compound	symmetry	system	method	theoretical band gap [eV]	experiment
In2MgSe4	I-4	-	DFT-HSE06	2.37	-
FeMoBaP2	I-4m2	-	DFT-HSE06	0.00	-
Zn2AuLa	Amm2	-	DFT-r2SCAN	0.00	-
L21 TiRu2Ge	-	-	HSE06+D3	0.59	-
BiAu6CuBa2	C2/m	-	DFT-r2SCAN	0.00	-
Ir2MnHf	Fm-3m	-	DFT-r2SCAN	0.00	-
Cs2CuNiCl6	I4/mmm	-	r2SCAN+U+rVV10	1.07	-
ordered Bi4Se0.5S2.5	C2/m	-	HSE06+D3(BJ)	0.00	-
KRbSeO3	P-3m1	-	DFT-HSE06	5.70	-
TaBi2AsO8	P2/c	-	DFT-r2SCAN	3.85	-
ordered Ba0.5Sr0.5In2O4	Pm	at 4 GPa	DFT-HSE06	3.71	-
Tl5I2Cl3	C2/m	-	DFT-HSE06	2.71	-
MnCoSrN2	P2/c	-	DFT-r2SCAN	0.00	-
Ga2Ag3Sr	C2/m	(110) slab, 4.1 Å film	DFT-r2SCAN	0.00	-
Ni2Cu2Zn3Ge	R-3m	-	DFT-HSE06	0.00	-
TlV3O9	C2/c	-	DFT-HSE06	3.68	-
La2GeWO8	I-4	-	DFT-HSE06	4.64	-
orthorhombic ScLaO3	-	-	DFT-HSE06	5.85	band gap 6.0 eV (onset of optical conductivity)
SnZnRbCs	P2_1/m	-	DFT-r2SCAN	0.65	-
UK2O4	I4/mmm	-	G0W0 with spin-orbit coupling	4.42	-
Ga2TlRbCl8	R-3	-	DFT-HSE06	5.87	-
ScTe2	Immm	-	DFT-HSE06	0.00	-
SnCaK4Se2Te2	Pm	-	r2SCAN+rVV10+SOC	1.31	-
ZrAlF7	P2_1/c	-	DFT-HSE06	8.11	-
HfNiY2O6	P2_1/c	-	r2SCAN+U	4.29	-
Mo5Nb2	I4/mmm	-	DFT-HSE06	0.00	-
C6H5FN2O2	P21/c	-	DFT-HSE06	3.53	-
Ta3O7F	Cmmm	-	DFT-r2SCAN	2.52	-
TiNi2Cu	P4/mmm	(110) surface, 8.6 Å film	r2SCAN+rVV10	0.00	-
PbSnSe2	P4/mmm	-	sX-LDA	0.00	-
PbZrO4	I-4m2	-	DFT-r2SCAN	2.01	-
Cu3NiO6H6Br2	R-3m	-	DFT-HSE06	3.34	-